Calculated properties

formula & space group & case & measured & theory & remark & result \\
\hline
carborundum & R-3m, no. 166 & under uniaxial strain of +0.8% in the [11-20] direction & - & AM05 & - & lowest optical phonon at the zone centre (negative if imaginary) 192.6 cm⁻¹ \\
rock-salt lithium chloride & - & Li-site Mg (Mg(Li)), 1 out of 27 & undoped LiCl (Fm-3m): band gap 9.4 eV & r²SCAN+D3(BJ)-ATM & - & calculated widest gap near the Fermi level 5.716 eV; calculated gap between filled and empty levels 0.760 eV \\
tetragonal LaC2 & I4/mmm & +1.2% biaxial strain in the (001) plane & unstrained LaC2 (I4/mmm): band gap 0 eV (a metal, no gap) & r2SCAN & - & calculated band gap 0.00 eV \\
D022 titanium trialuminide & I4/mmm, no. 139 & - & formation enthalpy -142.26 kJ/mol (298 K) & LAK & doubtful: it includes the strain energy of another functional's geometry & formation energy -0.43 eV/atom \\
MoFeP & P-62m, no. 189 & spin-paired calculation & - & r2SCAN & - & density 8.46 g/cm³; cohesive energy 4.96 eV/atom; states at Fermi level 1.212 per eV per atom \\
monoclinic yttrium orthoniobate & - & - & optical gap 4.1 eV (absorbance spectrum) & HSE06 & - & calculated least direct gap 5.38 eV \\
Na2Pt & P6/mmm & - & - & PBE & - & density 6.89 g/cm³; cohesive energy 2.70 eV/atom; states at Fermi level 0.26 per eV per atom \\
Li8Ga3 & R-3m, no. 166 & - & - & PBE & - & density 2.52 g/cm³; energy above competing phases 10 meV/atom; cohesive energy 2.13 eV/atom; states at Fermi level 0.39 per eV per atom \\
BaLa2CrS5 & I4/mcm, no. 140 & - & - & PBE & - & calculated band gap 0.00 eV \\
Ti4CN2 & I4/mmm & - & - & PET-MAD-S 1.6 (machine-learned potential) & - & shear modulus (Hill average) 138.8 GPa; Young's modulus (Hill average) 338.9 GPa; elastic constant C11 428.2 GPa; elastic constant C12 104.5 GPa; elastic constant C13 94.91 GPa; elastic constant C33 382.3 GPa \\
potassium tantalum oxide & Pm-3m, no. 221 & +1.5% (001) biaxial strain, out-of-plane dimension fixed & - & rev-vdW-DF2 & - & energy relative to the unstrained cell 8.896 meV/atom; mean in-plane stress, positive in tension 7.098 GPa \\
BaBiTeS2 & C2 & - & - & HSE06 & - & calculated band gap 0.16 eV \\